[r2SCAN+rVV10] CuSnOF7 in C2/m, #12: mean atomic volume = 13.8 A^3/atom
[r2SCAN meta-GGA] Ba2InGe2 in C2/m, #12: mean atomic volume = 32.3 A^3/atom
[r2SCAN meta-GGA] Tl2ZrW3O12 in C2, #5: mean atomic volume = 16.1 A^3/atom
[BEEF-vdW] Zr3CrAl2C2 in P3m1: mean atomic volume = 15.9 A^3/atom
[r2SCAN meta-GGA] Mn5CuAl6 in Cmmm, #65: mean atomic volume = 13.8 A^3/atom
[non-SCC DFTB (tight binding)] alpha-quartz SiO2 in P3221: mean atomic volume = 12.3 A^3/atom; vs expt.: volume = 12.54 Å³/atom (diffraction)
[B3LYP] B2 RhGa: mean atomic volume = 14.2 A^3/atom; vs expt.: volume = 13.55 Å³/atom (diffraction)
[r2SCAN meta-GGA] Ir7Ge2Si2 in P3m1, #156: mean atomic volume = 15.2 A^3/atom
[PET-MAD-S 1.6 (machine-learned potential)] TaWGe2Si2 in C2/m, #12: mean atomic volume = 14.7 A^3/atom
[HSE06 hybrid DFT] YLuInO2 in I4mm: mean atomic volume = 20.4 A^3/atom
[r2SCAN meta-GGA] CdHgMg5S7 in R3m, #160: mean atomic volume = 23.5 A^3/atom
[r2SCAN meta-GGA] PtCu4Au5 in P4/mmm, #123: mean atomic volume = 14.9 A^3/atom